Simulation summary

Crystal	Space group	System	Theory	Result	measured
TaP$_2$	P6/mmm	-	PW91+SOC	mean density of states in a window of roughly ±0.2 eV centred on E$_F$ 0.643 states/eV per atom; mean carrier speed at the Fermi energy 6.644 10⁵ m/s	-
D022 Al$_3$Ti	I4/mmm	-	r2SCAN	mean density of states in a window of roughly ±0.2 eV centred on E$_F$ 0.406 states/eV per atom; mean carrier speed at the Fermi energy 5.041 10⁵ m/s; Drude plasma energy ħω_p averaged over directions 4.418 eV; basal-plane Drude plasma energy ħω_p 4.549 eV; direction-averaged ρλ 14.30 10⁻¹⁶ Ω m²; basal-plane resistivity scaling figure of merit (ρ$_{0λ}$) 13.97 10⁻¹⁶ Ω m²	-
cubic TiH$_2$	-	(001) biaxial strain, ε$_∥$ = +2%, ε$_⊥$ = 0	PBEsol	mean density of states in a window of roughly ±0.2 eV centred on E$_F$ 0.572 states/eV per atom; mean carrier speed at the Fermi energy 1.915 10⁵ m/s; Drude plasma energy ħω_p averaged over directions 2.836 eV; basal-plane Drude plasma energy ħω_p 2.878 eV; ω$_p$ ∥ c 2.750 eV; direction-averaged ρλ 11.83 10⁻¹⁶ Ω m²	-
C54-TiSi$_2$	-	-	LDA	mean density of states in a window of roughly ±0.2 eV centred on E$_F$ 0.362 states/eV per atom	-
nickeline (NiAs)	-	-	rSCAN	mean density of states in a window of roughly ±0.2 eV centred on E$_F$ 0.480 states/eV per atom; mean carrier speed at the Fermi energy 6.367 10⁵ m/s	-
Al$_2$NP	R$\bar{3}$m	-	LDA	mean density of states in a window of roughly ±0.2 eV centred on E$_F$ 0.208 states/eV per atom; mean carrier speed at the Fermi energy 8.437 10⁵ m/s; G$_{VRH}$ 57.85 GPa; Hill-averaged Young's modulus 154.6 GPa; C$_{11}$ 205.4 GPa; C$_{12}$ 127.6 GPa	-
NiB	Cmcm	at 9 GPa	PBEsol	mean density of states in a window of roughly ±0.2 eV centred on E$_F$ 0.271 states/eV per atom; mean carrier speed at the Fermi energy 4.937 10⁵ m/s; Drude plasma energy ħω_p averaged over directions 5.034 eV; direction-averaged ρλ 10.75 10⁻¹⁶ Ω m²	-
AgNi$_2$Ge	Fm$\bar{3}$m	lattice fixed to that of Ni$_2$AgSn	LDA	mean density of states in a window of roughly ±0.2 eV centred on E$_F$ 0.707 states/eV per atom; mean carrier speed at the Fermi energy 4.708 10⁵ m/s; maximum atom-resolved spin moment 0.000 μ_B	-
NiSc	Pm$\bar{3}$m	at 8 GPa	LDA (VWN)	mean density of states in a window of roughly ±0.2 eV centred on E$_F$ 0.613 states/eV per atom; mean carrier speed at the Fermi energy 6.322 10⁵ m/s	-
In$_2$Sr	P6$_3$/mmc	-	PBEsol	mean density of states in a window of roughly ±0.2 eV centred on E$_F$ 0.148 states/eV per atom; Drude plasma energy ħω_p averaged over directions 2.131 eV; basal-plane Drude plasma energy ħω_p 2.396 eV; ω$_p$ ∥ c 1.463 eV; direction-averaged ρλ 69.36 10⁻¹⁶ Ω m²; basal-plane resistivity scaling figure of merit (ρ$_{0λ}$) 56.27 10⁻¹⁶ Ω m²	-
CsCl-type AlCo	-	at 12 GPa	AM05	mean density of states in a window of roughly ±0.2 eV centred on E$_F$ 0.357 states/eV per atom; mean carrier speed at the Fermi energy 3.179 10⁵ m/s	-
RuCuTi2	P4/mmm	-	PBEsol	mean density of states in a window of roughly ±0.2 eV centred on E$_F$ 0.954 states/eV per atom; mean carrier speed at the Fermi energy 2.691 10⁵ m/s; G$_{VRH}$ 66.00 GPa; Hill-averaged Young's modulus 176.6 GPa; C$_{11}$ 278.6 GPa; C$_{12}$ 148.9 GPa	-
Al$_3$NiPtCo	P4mm	-	PBEsol	mean density of states in a window of roughly ±0.2 eV centred on E$_F$ 0.477 states/eV per atom	-
B1 NbC	-	-	PBE	mean density of states in a window of roughly ±0.2 eV centred on E$_F$ 0.370 states/eV per atom; mean carrier speed at the Fermi energy 8.059 10⁵ m/s; Drude plasma energy ħω_p averaged over directions 7.425 eV; direction-averaged ρλ 7.214 10⁻¹⁶ Ω m²	-
rock-salt ZrN	Fm-3m	at 10 GPa	PBE	mean density of states in a window of roughly ±0.2 eV centred on E$_F$ 0.307 states/eV per atom; mean carrier speed at the Fermi energy 10.90 10⁵ m/s	-
3C-Ag	-	+1.5% [110]/[001] shear strain	SCC-DFTB (tight binding)	mean density of states in a window of roughly ±0.2 eV centred on E$_F$ 0.337 states/eV per atom; mean carrier speed at the Fermi energy 11.65 10⁵ m/s; E$_{strained}$ − E$_{unstrained}$ -0.069 meV/atom; τ$_{shear}$ 0.099 GPa	-
AgTi$_2$	I4/mmm	-1.5% (001) biaxial strain	r2SCAN	mean density of states in a window of roughly ±0.2 eV centred on E$_F$ 0.692 states/eV per atom; mean carrier speed at the Fermi energy 3.385 10⁵ m/s; Drude plasma energy ħω_p averaged over directions 4.062 eV; basal-plane Drude plasma energy ħω_p 3.831 eV; ω$_p$ ∥ c 4.488 eV; direction-averaged ρλ 13.51 10⁻¹⁶ Ω m²	-
WVCS	R3m	-	LDA	mean density of states in a window of roughly ±0.2 eV centred on E$_F$ 0.721 states/eV per atom; mean carrier speed at the Fermi energy 3.505 10⁵ m/s	-
Cu$_3$Ni	P$\bar{6}$m2	-	PBEsol	mean density of states in a window of roughly ±0.2 eV centred on E$_F$ 0.508 states/eV per atom; mean carrier speed at the Fermi energy 5.458 10⁵ m/s; Drude plasma energy ħω_p averaged over directions 6.393 eV; basal-plane Drude plasma energy ħω_p 6.721 eV; ω$_p$ ∥ c 5.679 eV; direction-averaged ρλ 7.231 10⁻¹⁶ Ω m²	-
hcp Hf	P6$_3$/mmc	-	PBEsol	mean density of states in a window of roughly ±0.2 eV centred on E$_F$ 0.793 states/eV per atom; mean carrier speed at the Fermi energy 3.903 10⁵ m/s; G$_{VRH}$ 56.53 GPa; Hill-averaged Young's modulus 145.7 GPa; C$_{11}$ 191.2 GPa; C$_{12}$ 75.11 GPa	shear modulus 55.8 GPa (single crystal, Hill average of measured single-crystal constants), Young's modulus 141 GPa (97.0 wt% Hf, 2.8 wt% Zr), C11 181.1 GPa (hexagonal, single crystal, 293 K), C12 77.2 GPa (single crystal, 298 K)
LiPd	P-6m2	-	PBE	mean density of states in a window of roughly ±0.2 eV centred on E$_F$ 0.320 states/eV per atom; mean carrier speed at the Fermi energy 7.379 10⁵ m/s	-
AgAl	P213	-	LDA (VWN)	mean density of states in a window of roughly ±0.2 eV centred on E$_F$ 0.245 states/eV per atom	-
B2 AgMg	-	+3% (001) biaxial strain	LDA	mean density of states in a window of roughly ±0.2 eV centred on E$_F$ 0.285 states/eV per atom; mean carrier speed at the Fermi energy 12.58 10⁵ m/s; Drude plasma energy ħω_p averaged over directions 8.487 eV; basal-plane Drude plasma energy ħω_p 8.498 eV; ω$_p$ ∥ c 8.466 eV; direction-averaged ρλ 9.094 10⁻¹⁶ Ω m²	-
Al$_2$MoHf$_3$N$_2$	P3m1	-	r2SCAN	mean density of states in a window of roughly ±0.2 eV centred on E$_F$ 0.321 states/eV per atom	-